First-principles data

compound & space group & functional & isochoric heat capacity (50 K) [J/(mol K)] & isochoric heat capacity (100 K) [J/(mol K)] & isochoric heat capacity (200 K) [J/(mol K)] & isochoric heat capacity (298 K) [J/(mol K)] & isochoric heat capacity (600 K) [J/(mol K)] & isochoric heat capacity (1000 K) [J/(mol K)] & experimental value \\
\hline
CaGaIrO$_{6}$ & P$\bar{3}$1c, trigonal & r²SCAN & 27.9 & 72.0 & 136.8 & 171.9 & 207.9 & 218.7 & - \\
C2H2N8O3Pb & C2/c & r²SCAN+rVV10 & 51 & 98 & 157 & 205 & 298 & 347 & - \\
gamma-InSe & R3m, rhombohedral & r²SCAN+rVV10 & 21.2 & 36.4 & 45.6 & 47.8 & 49.4 & 49.8 & heat capacity = 49.42 J/(mol K) (298.15 K, adiabatic calorimetry) \\
H$_{6}$LaO$_{6}$P$_{3}$ & P$\bar{1}$, triclinic & r²SCAN & 48 & 109 & 168 & 208 & 291 & 342 & - \\
B$_{5}$F$_{3}$O$_{7}$Pb & Cmc2$_{1}$, orthorhombic & r²SCAN & 46 & 91 & 165 & 222 & 323 & 366 & - \\
InGaO3 & R-3 & r²SCAN & 12.0 & 37.0 & 75.5 & 96.0 & 116.0 & 121.5 & - \\
trigonal Bi$_{2}$Mg$_{3}$ & - & r²SCAN+rVV10 & 53.0 & 89.5 & 113.0 & 119.0 & 123.5 & 124.0 & - \\
Ca$_{3}$O$_{18}$Sc$_{2}$Se$_{6}$ & R$\bar{3}$c, rhombohedral & r²SCAN & 104 & 261 & 450 & 551 & 667 & 702 & - \\
Eu$_{2}$H$_{4}$Pd & Pnma, orthorhombic & r²SCAN & 45.5 & 68.6 & 98.0 & 117.6 & 148.4 & 163.1 & - \\
BaIrNiO$_{6}$ & P312, trigonal & r²SCAN+U & 33.3 & 69.3 & 129.6 & 167.4 & 207.0 & 217.8 & - \\
Al$_{2}$F$_{2}$O$_{4}$Sn & Pnma, orthorhombic & r²SCAN & 15.3 & 52.2 & 118.8 & 158.4 & 203.4 & 216.0 & - \\
CaSe$_{2}$ & I4/mcm, tetragonal & r²SCAN & 27.0 & 52.8 & 67.8 & 71.4 & 74.1 & 74.4 & - \\